Computed values

* MoPoO4(SO4) (space group #156): r²SCAN+D4 volume 13 A^3/atom
* MgTiRh6B (space group #216): PBEsol volume 13 A^3/atom
* Sc3AlO (space group Pm-3m): r²SCAN+rVV10 volume 17 A^3/atom
* B11 TiCu, (110) plane strained biaxially by -1.2%: EAM (force field) volume 15 A^3/atom; vs measured: unstrained TiCu (P4/nmm): volume = 14.22 Å³/atom (diffraction)